Computed values

Compound & Symmetry & System & Theory & Remark & Result & observed \\
\hline
strontium iridium silicide (Sr2Ir2Si) & C2/c, #15 & - & r²SCAN & - & interband imaginary permittivity ε″ at 0.5 eV 22; interband imaginary permittivity ε″ at 0.75 eV 28; interband imaginary permittivity ε″ at 1 eV 21; interband imaginary permittivity ε″ at 1.25 eV 18; interband imaginary permittivity ε″ at 1.5 eV 17; interband imaginary permittivity ε″ at 2 eV 15 & - \\
Dy2Tl & Pmmn & - & r²SCAN & - & formation energy per atom -0.4 eV/atom & - \\
TiPd3Cu intermetallic & Cmcm, #63 & - & r²SCAN & - & DOS(E_F) 0.40 per eV per atom & - \\
TlScGeCl6 & P312, #149 & - & CAM-B3LYP & - & computed E_g 7.1 eV & - \\
Co2Ru2YLaB4 & C222, #21 & +1.5% strain along [100], no Poisson relaxation & GGA-PBEsol & - & electronic density of states near the Fermi level (within about 0.2 eV) 0.275 states/eV per atom; strain energy E_s 3.003 meV atom⁻¹; tension-positive uniaxial stress 4.878 GPa & - \\
thallium mercury zinc chloride (Tl2HgZnCl6) & C2/m, #12 & - & r2SCAN+rVV10 & - & ⟨q_Bader⟩(Tl) 0.78 e; ⟨q_Bader⟩(Hg) 0.94 e; ⟨q_Bader⟩(Zn) 1.23 e; ⟨q_Bader⟩(Cl) -0.62 e & - \\
hafnium oxide (Hf8O15) & P1, #1 & neutral V_Hf center & r²SCAN & - & change in net magnetic moment per vacancy 0.00 Bohr magnetons & - \\
manganese chromium neptunium oxide (Mn2CrNpO8) & Cmm2, #35 & - & r2SCAN+U & - & energy offset ΔE to the next same-spin valence band 0.29 eV & - \\
Zr4Ni2Al5 intermetallic & P2/m, #10 & - & r²SCAN & - & reflectivity (450 nm) 54 %; reflectivity (550 nm) 54 %; reflectivity (633 nm) 55 %; reflectivity (650 nm) 55 % & - \\
gold aluminum sulfide (AuAlS2) & P6_3/mmc, #194 & - & mBEEF & - & formation energy per atom -0.8 eV/atom & - \\
lanthanum germanide (La2Ge3) & Immm, #71 & - & r²SCAN & - & ratio of absorption cross-section to particle volume for a small sphere suspended in water at wavelengths of 400 to 700 nm 13 μm²/μm³; ratio of absorption cross-section to particle volume for a small sphere suspended in water at wavelengths of 700 to 1350 nm 3.6 μm²/μm³ & - \\
Mg2Hf2Ir3 intermetallic & R-3m, #166 & - & r²SCAN & - & Fermi-level density of states g(E_F) in the presence of SOC 0.54 per eV per atom; cohesive energy per atom with spin-orbit coupling (SOC) 5.70 eV/atom & - \\
barium copper zirconium sulfide (Ba2Cu2ZrS5) & C2/m, #12 & - & r²SCAN & - & m_e* (DOS) 0.84 m0; CB effective density of states at 300 K 1.9e+19 cm⁻³; splitting between the lowest and second-lowest conduction bands 1.31 eV; effective mass of holes 0.81 m0; hole DOS effective mass 0.87 m0; N_V (300 K) 2e+19 cm⁻³ & - \\
Nb0.5Sc0.5B2 & P6/mmm & random alloy & r²SCAN & - & volume per atom 9 Å³/atom & - \\
Ba4Ir2CuZn & P-6m2 & - & r2SCAN+rVV10 & - & mean ε2 over 800–2500 nm (interband only, no Drude term) 25 & - \\
Pb2(SO4)F2 & C2/c & - & r²SCAN & - & incompressibility 72 GPa & - \\
potassium nickel oxide (K3NiO2) & P4_2/mnm, #136 & - & HSE & - & computed E_g 2.7 eV & - \\
GaInBAs3 & P1, #1 & Fe_Ga center (site 2 of 2), site fraction 1/4 & GGA-PBEsol & - & net μ_spin per cell 2.908 Bohr magnetons; maximum site-projected spin moment 2.303 Bohr magnetons & - \\
yttrium silver magnesium telluride (YAgMgTe3) & P2_1/m, #11 & - & r2SCAN with spin–orbit coupling & The undoped crystal's own electrons and holes change the coefficient by 10 μV/K or more up to 10¹⁸ per cm³ at 600 K and up to 10¹⁹ at 900 K, and the second set's often at heavier doping and lower temperature too. Those values, of which some even have their sign reversed, hang on the gap, and on giving electrons and holes the same relaxation time. r2SCAN usually makes a gap too narrow. HSE06 gives these bands a gap of 0.89 eV & thermoelectric power of the undoped crystal along its lowest-resistivity direction at 300 K -836 μV/K; thermoelectric power of the undoped crystal along its lowest-resistivity direction at 600 K -497 μV/K; thermoelectric power of the undoped crystal along its lowest-resistivity direction at 900 K -371 μV/K; 300 K undoped thermopower along the axis of second-highest σ 256 μV/K; 900 K undoped thermopower along the axis of second-highest σ -73 μV/K & - \\
AgCrGeS3 & Cmcm & - & r²SCAN & - & modulus of rigidity 26.5 GPa; Young's modulus of elasticity 68.7 GPa; Poisson coefficient 0.30; theoretical density 4.66 g/cm3; modulus of hydrostatic compression 51.1 GPa; universal anisotropy index A^U 1.5 & - \\
LaSrAsTe & R3m, #160 & CB electrons & HSE06 with spin–orbit coupling & - & Seebeck coefficient S at T = 600 K and doping concentration 1e+18 cm⁻³ -576 μV/K; Seebeck coefficient S at T = 600 K and doping concentration 1e+19 cm⁻³ -378 μV/K; Seebeck coefficient S at T = 600 K and doping concentration 1e+20 cm⁻³ -190 μV/K; Seebeck coefficient S at T = 600 K and doping concentration 1e+21 cm⁻³ -57 μV/K & - \\
Au8In3Sn intermetallic & R3m, #160 & - & PET-MAD-S 1.6 (machine-learned potential) & without LO-TO splitting & highest Γ-point phonon frequency 198 cm-1 & - \\
ScYNaKS4 & P2/m, #10 & - & SOGGA & - & direction-averaged optical dielectric constant 5.562; long-wavelength index of refraction (isotropic average) 2.358 & - \\
BaAu2 intermetallic & P6/mmm, #191 & CB electrons & r2SCAN with spin–orbit coupling & The undoped crystal's own electrons and holes change the coefficient by 10 μV/K or more up to 10²¹ per cm³ at 300 K, up to 10²¹ at 600 K and up to 10²¹ at 900 K, and the second set's often at heavier doping and lower temperature too. Those values hang on the overlap, and on giving electrons and holes the same relaxation time. r2SCAN can close a real gap. HSE06 gives these bands no gap & Seebeck coefficient S at T = 600 K and doping concentration 1e+18 cm⁻³ -13 μV/K; Seebeck coefficient S at T = 600 K and doping concentration 1e+19 cm⁻³ -13 μV/K; Seebeck coefficient S at T = 600 K and doping concentration 1e+20 cm⁻³ -13 μV/K; Seebeck coefficient S at T = 600 K and doping concentration 1e+21 cm⁻³ -12 μV/K & - \\
NaZn13-type Cu13Ba & - & - & r²SCAN & - & Ba RMS displacement per axis at 298 K 0.085 Å; Cu RMS displacement per axis at 298 K 0.086 Å & - \\
TiCoAl4 intermetallic & Amm2, #38 & neutral C_i center, calculated in a cell of 36 atoms & r²SCAN & - & maximum change in position of a host atom 0.169 Å & - \\
NiScBN & P4/nmm, #129 & - & r²SCAN & - & interband imaginary permittivity ε″ at 3 eV 9.6; interband imaginary permittivity ε″ at 5 eV 6.7 & - \\
Pr2O2Se & P-3m1, #164 & positive charge carriers (holes) & HSE & - & Seebeck coefficient S at T = 900 K and doping concentration 1e+18 cm⁻³ 706 μV/K; Seebeck coefficient S at T = 900 K and doping concentration 1e+19 cm⁻³ 507 μV/K; Seebeck coefficient S at T = 900 K and doping concentration 1e+20 cm⁻³ 310 μV/K; Seebeck coefficient S at T = 900 K and doping concentration 1e+21 cm⁻³ 124 μV/K & - \\
rock-salt ThN & Fm-3m & - & r2SCAN+rVV10 & - & volume per atom 17 Å³/atom & volume 17.07 Å³/atom (diffraction) \\
Ca2YSn9 intermetallic & P4/mmm, #123 & - & r²SCAN & - & mean ε2 over 800–2500 nm (interband only, no Drude term) 79 & - \\
PbZnBeSiAs4 & I-4, #82 & same cell size and shape as BeZnGeSiAs4 & r²SCAN & - & ⟨d_NN⟩ 2.309 Å; Pb-site bond length averaged over the 4 nearest neighbours 2.609 Å & - \\
InAl2NAs2 & P3m1 & - & revTPSS & - & volume per atom 20 Å³/atom & - \\